| Crystal | Symmetry | Case | Method | Remark | Result | measured |
|---|---|---|---|---|---|---|
| TiZrBa₂S₆ | P2₁ | nonmagnetic calculation | r2SCAN+rVV10 | - | atomic volume 24 Å^3/atom | - |
| Hg₃Sb₂ | P3̄m1 | - | MACE-MPA-0 (machine-learned potential) | - | atomic volume 28 Å^3/atom | - |
| aluminum chloride oxide | Pmmn | - | vdW-DF-cx | - | total magnetic moment per atom 0.0 Bohr magnetons per atom | - |
| orthorhombic manganese germanium nitride | - | - | r2SCAN | - | ρ 5.46 g/cc; cohesive energy 4.57 eV/atom | density = 5.15 g/cm³ (MgGeN2 type, orthorhombic, hydrostatic displacement in CCl4) |
| ZnCdCaO₃ | P3m1 | - | PBEsol | - | average electron effective mass 0.20 m0 | - |
| anhydrous lithium hydroxide | P1 | - | HSE06 | - | calculated min. direct gap 6.52 eV | - |
| Bi₂Mg₂Ba | P3̄m1 | - | r2SCAN+rVV10 | - | atomic volume 34 Å^3/atom | volume = 33.63 Å³/atom (diffraction) |
| Pt₂SrGe₂ | I4/mmm | - | r2SCAN | - | flat-surface solar absorptance 40 %; localised surface plasmon Q factor (−ε1/ε2) for 633 nm light 0.19; reflectance R at λ = 633 nm 46 %; visible light transmittance of a film 10 nm thick 45 %; reflectivity difference ΔR between polarisations at λ = 633 nm 20 points; ωp,mid/ωp,max (principal values) 1 | - |
| In₂ZnRbP₃ | P3m1 | - | r2SCAN | - | atomic volume 26 Å^3/atom | - |
| calcium monoselenide | P6₃/mmc | - | LDA | - | atomic volume 30 Å^3/atom | - |
| chromium antimonate | I4₁md | double counting: following, kelvin: 600 | PBEsol+DMFT at 600 K | - | proportion of states on the magnetic ions at the poorer edge of the DMFT band gap, defined as 0 if the gap is absent or set by a broad band 0.0 %; average long-lived magnetic moment of the Cr atoms from DMFT 2.9 μ_B | - |
| CuSi4P3 | Cc | - | HSE06 | - | calculated min. direct gap 0.83 eV | - |
| LiSi₂P₅ | C2/m | - | Slack's formula on r2SCAN+rVV10's elastic constants | - | lattice thermal conductivity at room temperature from the Slack model 2.4 W/m·K | - |
| ilmenite-type lithium metaniobate | R3̄ | Zn incorporated on the Li sublattice (Zn_Li), 1 of 8 replaced | PBEsol | doubtful | cell spin magnetic moment 0.070 μ_B; largest single-site spin moment (m_max) 0.005 μ_B | - |
| GdIr2Si2 | I4/mmm | - | r2SCAN | - | enthalpy of formation -1.2 eV/atom | - |
| CsVBr3 | P63/mmc | - | PBE | - | total magnetic moment per atom 0.0 Bohr magnetons per atom | - |